Computed values

HO12P4Tb (P21/c, no. 14) | DFT (r2SCAN) | volume 12.9 Å³/atom [experimental value: volume 12.79 Å³/atom (293 K, diffraction)]